{"compound": "Li4Fe3Nb2V3O16", "space_group": "P1", "method": "r²SCAN+U", "net spin moment [Bohr magnetons per atom]": 0.25}
{"compound": "Ag2B2SeS3", "space_group": "C2", "system": "F on Se's site, in the growth that favours it most", "method": "r²SCAN with HSE06 band edges", "formation energy with the Fermi level at midgap [eV]": 1.05}
{"compound": "CaRu2As2", "space_group": "I4/mmm", "system": "(101) slab, outermost layer As, subsurface Ru", "method": "r²SCAN", "displacement of surface arsenic atoms away from the middle of the slab [Å]": 0.03}
{"compound": "Co2PdNb4Se12", "space_group": "C2/m", "method": "r²SCAN + spin-orbit coupling", "remark": "The undoped crystal's own electrons and holes change the coefficient by 10 μV/K or more up to 10²⁰ per cm³ at 300 K, up to 10²⁰ at 600 K and up to 10²⁰ at 900 K, and the second set's often at heavier doping and lower temperature too. Those values hang on the overlap, and on giving electrons and holes the same relaxation time. r2SCAN can close a real gap", "intrinsic σ/τ along the most conductive axis at 600 K [×10¹⁸ per Ω m s]": 59, "intrinsic σ/τ along the most conductive axis at 900 K [×10¹⁸ per Ω m s]": 65, "second-largest principal value of intrinsic σ/τ at room temperature [×10¹⁸ per Ω m s]": 1.9, "second-largest principal value of intrinsic σ/τ at 600 K [×10¹⁸ per Ω m s]": 1.9, "second-largest principal value of intrinsic σ/τ at 900 K [×10¹⁸ per Ω m s]": 2.0}
{"compound": "W4BC", "space_group": "Pca2_1", "system": "2/2 superlattice", "method": "PET-MAD-S 1.6 (machine-learned potential)", "V/N [A^3/atom]": 12.7}
{"compound": "Np2PuS6", "space_group": "Immm", "method": "r²SCAN shifted to the HSE06 gap", "long-wavelength refractive index": 3.03, "optical dielectric constant": 9.17, "refractive index at a wavelength of 589 nm": 3.54, "optical anisotropy Δn in the long-wavelength limit": 0.023, "birefringence at 589 nm": 0.308, "absorption threshold for vertical transitions at α = 1 μm⁻¹ [eV]": 1.41}
{"compound": "VSnS2Se2", "space_group": "Pm", "method": "rev-vdW-DF2", "minimum first-shell coordination distance d_min of Se [Å]": 2.413, "maximum first-shell Se–neighbour separation r_max [Å]": 2.678}
{"compound": "C8H8BrN3O2S", "space_group": "P-1", "method": "r²SCAN+rVV10", "ΔE(VB1–VB2) [eV]": 0.01}
{"compound": "NaLaSnO4", "space_group": "P4/nmm", "method": "SOGGA11", "average high-frequency dielectric constant": 3.908, "orientationally averaged refractive index in the long-wavelength limit": 1.977, "ne − no": -0.085}
{"compound": "CsNaLiAs", "space_group": "P21/m", "method": "r²SCAN+rVV10", "calculated energy band gap [eV]": 0.86}
{"compound": "Sb2Te2S", "space_group": "Pnma", "system": "(010) slab, outermost layer Sb2Te2S, subsurface Sb2Te2S, from the bulk band edges", "method": "r²SCAN+rVV10", "surface electron affinity χ [eV]": 4.38}
{"compound": "orthorhombic AgCNS", "system": "uniaxially strained by +2% along [001], zero transverse strain", "experiment": "AgCNS (C2/c): band gap = 3.4 eV (powder, nanostructure, diffuse reflectance)", "method": "GW (G0W0 from r²SCAN)", "calculated energy band gap [eV]": 3.89}
{"compound": "Sr3AcFe2O8", "space_group": "Amm2", "method": "HSE06", "calculated energy band gap [eV]": 0.93}
{"compound": "Ca2NiCu3Ga4", "space_group": "P-4m2", "method": "r²SCAN", "bare intraband plasma frequency ħω_p [eV]": 5.73, "smallest principal Drude plasma energy ħω_p [eV]": 4.22, "lowest plasmon energy [eV]": 13.29, "−ε′/ε″ (633 nm)": 0.89, "opaque-surface solar absorptance α_sol [%]": 27, "visible light transmittance of a 10 nm film [%]": 31}
{"compound": "amorphous Al-Ge-Ti-O (cation ratio Al:Ge:Ti = 38:37:25)", "method": "r²SCAN with HSE06's shift", "remark": "a learned potential made the glass", "calculated Tauc gap [eV]": 4.354, "refractive index (633 nm)": 1.856}
{"compound": "Ba2OSe", "space_group": "Pmn21", "system": "Cl on O's site", "method": "HSE06", "(+1/0) thermodynamic transition level above the valence band edge [eV]": 2.88, "(+1/0) thermodynamic transition level below the conduction band edge [eV]": 0.02}